Simulation summary

According to PBEsol, cubic ordered KMg0.5Zn0.5F3 (#225) has an average high-frequency dielectric constant of 2.216, an average linear CTE at room temperature of 17.41 ppm/°C, a Grüneisen constant γ at room temperature of 1.430, a Cp at room temperature of 112.80 J/(mol K), a standard entropy at 298.15 K of 135.70 J/(mol K) and an orientationally averaged refractive index in the long-wavelength limit of 1.489.

At the PET-OMAD-S (machine-learned potential) level, cubic YAl2 (#227) shows a softest optical mode frequency at q = 0 (negative if unstable) of 146.7 cm⁻¹, an average linear CTE at room temperature of 12.01 ppm/°C, a Grüneisen constant γ at room temperature of 1.386, a Cp at room temperature of 70.17 J/(mol K) and a standard entropy at 298.15 K of 87.63 J/(mol K).

According to r2SCAN, harmonic, K2W3O9(TeO3) (P21/c) has a r²SCAN-calculated S_vib at 298 K of 414 J/(mol K), a lowest r2SCAN vibrational frequency among modes that double the unit cell (negative for an imaginary mode) of 27 cm⁻¹, a max. phonon frequency at q = 0 (r2SCAN, without NAC) of 982 cm⁻¹, an avg. phonon freq. (DFT, r2SCAN) of 357 cm⁻¹, a zero-point energy EZP from r2SCAN phonons of 66.3 meV per atom and a largest imaginary phonon frequency (r2SCAN, given as negative, 0 if none) of 0 cm⁻¹.

According to PBEsol, α-quartz SiO2 (P3121) (remark: doubtful: the k-mesh, or the interpolation on it, may be too coarse) has an average linear CTE at room temperature of 14.20 ppm/°C, a basal-plane linear expansion coefficient α⊥ at room temperature of 15.58 ppm/°C, a linear expansion coefficient α∥c at room temperature of 11.43 ppm/°C, a Grüneisen constant γ at room temperature of 0.673, a Cp at room temperature of 45.60 J/(mol K) and a standard entropy at 298.15 K of 44.25 J/(mol K). Measurements on it find a linear thermal expansion coefficient of 14 10⁻⁶/K (quartz, 293 to 473 K), a linear thermal expansion coefficient of 13.37 10⁻⁶/K (α-quartz, single crystal, in the basal plane), a linear thermal expansion coefficient of 14 10⁻⁶/K (low quartz, along c, 273 to 833 K), a Grüneisen parameter of 0.668 (α-quartz, 293 K, from measured expansion, bulk modulus and heat capacity), a heat capacity of 43.8 J/(mol K) (α-quartz, single crystal, 298 K) and a standard entropy of 41.84 J/(mol K) (alpha quartz).

At the r2SCAN+rVV10, harmonic, at constant volume level, hexagonal LiBaSb (#194) (element: Ba) shows a harmonic heat capacity at 298 K by r2SCAN of 70.2 J/(mol K).

According to PBEsol, B1 ZnO (6 GPa) has an average linear CTE at room temperature of 11.06 ppm/°C, a Grüneisen constant γ at room temperature of 1.918, a Cp at room temperature of 43.20 J/(mol K) and a standard entropy at 298.15 K of 45.72 J/(mol K). When ZnO (Fm-3m) is measured, the linear thermal expansion coefficient is 15.9 10⁻⁶/K (nanostructure, 298 K, X-ray powder diffraction). When ZnO (P63mc) at ambient pressure is measured, the Grüneisen parameter is 0.81 and the standard entropy is 44 J/(mol K) (298 K). When ZnO (zincite, P63mc) at ambient pressure is measured, the heat capacity is 40.25 J/(mol K) (298 K).

At the PBEsol level, cubic CaB6 (#221) shows a softest optical mode frequency at q = 0 (negative if unstable) of 122.2 cm⁻¹, an average linear CTE at room temperature of 5.464 ppm/°C, a Grüneisen constant γ at room temperature of 1.132, a Cp at room temperature of 94.64 J/(mol K) and a standard entropy at 298.15 K of 84.00 J/(mol K). Measurements on CaB6 (Pm-3m) find a linear thermal expansion coefficient of 6.5 10⁻⁶/K (cubic) and a standard entropy of 18.47 cal/(mol K) (298 K).

At the PET-OMAD-S (machine-learned potential) level, cubic VFeSb (#216) shows an average linear CTE at room temperature of 9.105 ppm/°C, a Grüneisen constant γ at room temperature of 1.903, a Cp at room temperature of 69.15 J/(mol K) and a standard entropy at 298.15 K of 84.36 J/(mol K).

According to PET-OMAD-S (machine-learned potential), rock-salt KBr (#225) (1.5 GPa) has an average linear CTE at room temperature of 29.13 ppm/°C, a Grüneisen constant γ at room temperature of 1.558, a Cp at room temperature of 50.80 J/(mol K) and a standard entropy at 298.15 K of 91.48 J/(mol K). As measured, KBr (Fm-3m) at ambient pressure has a linear thermal expansion coefficient of 38.7 10⁻⁶/K (293 K), a Grüneisen parameter of 1.43 (adiabatic decompression), a heat capacity of 52.3 J/(mol K) (298 K) and a standard entropy of 95.9 J/(mol K) (298.15 K, evaluated compilation).

According to PBEsol, TaRu3 (Pm-3m) has a softest optical mode frequency at q = 0 (negative if unstable) of 126.1 cm⁻¹, an average linear CTE at room temperature of 7.455 ppm/°C, a Grüneisen constant γ at room temperature of 2.405, a Cp at room temperature of 99.80 J/(mol K) and a standard entropy at 298.15 K of 139.60 J/(mol K).

At the LDA level, fluorite-type LaH2 (#225) shows a softest optical mode frequency at q = 0 (negative if unstable) of 858.1 cm⁻¹, an average linear CTE at room temperature of 4.684 ppm/°C, a Grüneisen constant γ at room temperature of 0.680, a Cp at room temperature of 37.56 J/(mol K) and a standard entropy at 298.15 K of 47.34 J/(mol K). Experiment gives LaH2 (Fm-3m) a linear thermal expansion coefficient of 10.6 10⁻⁶/K (300 to 923 K) and a standard entropy of 12.35 cal/(mol K) (298 K).

At the PBEsol level, CaCd2Sb2 (P-3m1) shows a softest optical mode frequency at q = 0 (negative if unstable) of 45.58 cm⁻¹, an average linear CTE at room temperature of 15.88 ppm/°C, a basal-plane linear expansion coefficient α⊥ at room temperature of 13.15 ppm/°C, a linear expansion coefficient α∥c at room temperature of 21.34 ppm/°C, a Grüneisen constant γ at room temperature of 1.465 and a Cp at room temperature of 124.25 J/(mol K).